First-principles data

crystal	space group	system	theory	remark	result	measured
MgGeSe₃	R3̄, no. 148	-	LDA	-	ΔE_f -0.5 eV atom⁻¹	-
ordered In₀.₂₅Al₀.₇₅N	Cm, no. 8	native nitrogen interstitial	HSE06	-	charge-state transition level (+1/+2) referenced to the VBM 0.29 eV; charge-state transition level (+1/+2) under the CBM 3.21 eV; charge-state transition level (0/+1) referenced to the VBM 1.67 eV; charge-state transition level (0/+1) under the CBM 1.83 eV; charge-state transition level (−1/0) referenced to the VBM 2.38 eV; charge-state transition level (−1/0) under the CBM 1.12 eV	-
Zr₈V	I4/mmm, no. 139	(001)-plane biaxial strain: +1.5%	PBEsol+DMFT	-	calculated band-gap energy 0.0 eV	-
TlTaS₃	Pnma, no. 62	-	AM05	-	cell volume per atom 23 A^3/atom	volume = 22.97 Å³/atom (diffraction)
amorphous iron-cobalt-boron-phosphorus alloy (75 at.% Fe, 5 at.% Co, 10 at.% B and 10 at.% P)	-	-	r2SCAN	a learned potential made the glass; this method failed its lab check	vibrational thermal conductivity at 300 K 0.91 W/mK	-
FrIrF₆	C2/m, no. 12	-	r2SCAN	-	avg. spin mag. moment per Ir (own + induced) 2 μB	-
distorted perovskite calcium hafnium sulfide	-	electrons in the conduction band	HSE06+SOC	-	thermopower at 300 K for a doping level of 1e+18 cm⁻³ -461 μV/K; thermopower at 300 K for a doping level of 1e+19 cm⁻³ -281 μV/K; thermopower at 300 K for a doping level of 1e+20 cm⁻³ -176 μV/K; thermopower at 300 K for a doping level of 1e+21 cm⁻³ -58 μV/K	-
L21 Rh₂CuSn	-	-	PBEsol+SOC	-	EPC constant λ 0.10; share of the total EPC constant due to the three lowest-frequency phonon branches 54 %; SC transition temperature (Tc) 0.00 K; superconducting critical temperature T_c (anisotropic calculation) 0.00 K; electronic specific heat coefficient γ including electron-phonon enhancement 4.4 mJ/(K² mol of formula units); total DOS at the Fermi level (both spins) 0.42 per eV per atom	-
PtTe₂I	C2/m, no. 12	-	r²SCAN+rVV10	-	reflectance at a wavelength of 450 nm 63 %; reflectance at a wavelength of 550 nm 59 %; reflectance at a wavelength of 633 nm 50 %; reflectance at a wavelength of 650 nm 49 %	-
MnPSe3	R-3	-	r²SCAN+rVV10	-	cell volume per atom 23 A^3/atom	-
Tl2TeO3	P21/c	O vacancy, site 4e at 0.41 0.7 0.3	HSE06	further charges may be stable	charge-state transition level (0/+2) referenced to the VBM 1.63 eV; charge-state transition level (0/+2) under the CBM 1.46 eV	-
PtAu₂In₄	P1̄, no. 2	-	r2SCAN	-	number of 5d electrons per platinum atom in filled states 9.1; Pt 5d-band center vs. E_F (occupied states) -3.34 eV; number of 5d electrons per gold atom in filled states 9.6; Au 5d-band center vs. E_F (occupied states) -4.90 eV; number of 5s electrons per indium atom in filled states 1.3; In 5s-band center vs. E_F (occupied states) -5.33 eV	-
Ba₂BiNbO₆	R3̄, no. 148	electrons in the conduction band	r²SCAN+SOC	-	thermopower at 600 K for a doping level of 1e+18 cm⁻³ -612 μV/K; thermopower at 600 K for a doping level of 1e+19 cm⁻³ -415 μV/K; thermopower at 600 K for a doping level of 1e+20 cm⁻³ -227 μV/K; thermopower at 600 K for a doping level of 1e+21 cm⁻³ -87 μV/K	-
GdMoO₄(1 1 0) surface	I4₁/amd, no. 141	2 O termination above GdMo, from the bulk band edges	r²SCAN+U	-	surface electron affinity (EA) 4.3 eV	-
Sc₃TiGa₂Co₆	Immm, no. 71	-	PBEsol	-	cell volume per atom 13 A^3/atom	-
WP₂(021) on top of Au(111)	-	-	r²SCAN+rVV10	-	work of separation per unit area 1.73 J m⁻²; closest atomic contact across the interface 2.33 Å; contact potential difference V_CPD 0.0133 eV	-
Al₈Si	I4/mmm, no. 139	-	r2SCAN	-	imaginary part of the dielectric constant due to interband transitions at 3 eV 8.5; imaginary part of the dielectric constant due to interband transitions at 5 eV 1.7	-
ZnCo₄S₈	F4̄3m, no. 216	-	r2SCAN	-	σ_abs/V for a small spherical nanoparticle in water at λ = 400–700 nm 16 μm²/μm³; σ_abs/V for a small spherical nanoparticle in water at λ = 700–1350 nm 6.5 μm²/μm³	-
ScFe6Ge6	P6/mmm	-	r2SCAN	-	resistivity–mean free path product along the worst axis 27.1 ×10⁻¹⁶ Ω m²	-
Sc₈N₅(101̄7) surface	R3̄m, no. 166	-	r2SCAN	-	surface energy σ 1.6 J m⁻²	-
C₅H₈N₄O	P2₁/c, no. 14	-	r²SCAN+rVV10	-	electron DOS mass m_de 14 m_e; effective density of states for electrons at T = 300 K 1.3e+21 cm⁻³; energy offset of the second conduction band from the first 0.00 eV; valence-band hole effective mass 12 m_e; density of states effective mass of holes 11 m_e; 300 K effective density of valence-band states N_V 9.2e+20 cm⁻³	-
PuOCl₄	I4/m, no. 87	-	r²SCAN+rVV10 shifted to the HSE06 gap	-	long-wavelength refractive index 2.33; electronic contribution to the dielectric constant 5.43; 589 nm refractive index 2.92; birefringence in the long-wavelength limit 0.245; 589 nm birefringence 0.695; photon energy at which the direct absorption coefficient reaches 1 μm⁻¹ 1.79 eV	-
CaGa	Cmcm	-	r2SCAN	-	ΔE_f -0.5 eV atom⁻¹	-
hafnium trisulfide	P2₁/m, no. 11	-	r2SCAN	-	electron-phonon contribution to the band gap temperature coefficient at 300 K (fixed lattice) -0.21 meV/K; electron-phonon zero-point renormalization of the band gap (fixed lattice) -66 meV; electron-phonon renormalization of the band gap at 300 K (fixed lattice) -104 meV	-
ScCdNi₄	F4̄3m, no. 216	uniaxially strained by +2% along [001]	PBEsol	-	cell volume per atom 13 A^3/atom	-
Ru(0001) deposited on AlTaO₄(010)	-	-	r²SCAN+rVV10 with HSE06 band edges	this method failed a lab check: a barrier's change between two metals on one substrate	n-SBH 1.13 eV; p-SBH 3.85 eV	-
Co2NiCuAl4	Pmm2	-	PBEsol+SOC	-	D(E) averaged from about 0.2 eV below to about 0.2 eV above E_F 0.392 states/eV per atom	-
Mo2SBr2	Cmcm	-	r²SCAN+rVV10	-	formation energy relative to the convex hull 0.0 meV per atom; cohesive energy 4.43 eV atom⁻¹; crystallographic density D_x 5.54 g/cc	density = 5.7 g/cm³ (single crystal, 100 K, X-ray density, single-crystal XRD)
ScTiAl₂	P4/mmm, no. 123	-	r2SCAN	-	plasma energy ħω_p 3.70 eV; root-mean-square Fermi velocity 4.55 ×10⁵ m/s; ρ_0 × λ 18.1 ×10⁻¹⁶ Ω m²; ω_p,min 2.55 eV; Drude plasma energy (maximum over directions) 4.16 eV; resistivity scaling figure of merit ρλ for the best axis 14.7 ×10⁻¹⁶ Ω m²	-
Zr5Ga2Bi2	Cmce	-	r2SCAN	-	number of 6s electrons per bismuth atom in filled states 1.6; Bi 6s-band center vs. E_F (occupied states) -11.45 eV; number of 6p electrons per bismuth atom in filled states 3.6; Bi 6p-band center vs. E_F (occupied states) -3.07 eV	-
LiBa₂B₅O₁₀	P2₁/m, no. 11	temperature: 300 K	r2SCAN	-	median group velocity of heat-carrying phonons along the direction of highest thermal conductivity 1.9 km/s; median phonon lifetime (heat-carrying modes, κ_max direction) 4.4 ps	-
Cs3KOs2O8	P-3m1	-	r2SCAN	-	d_NN(Os–O) 1.77 Å; d_NN(K–O) 2.69 Å; d_NN(Cs–O) 2.90 Å	-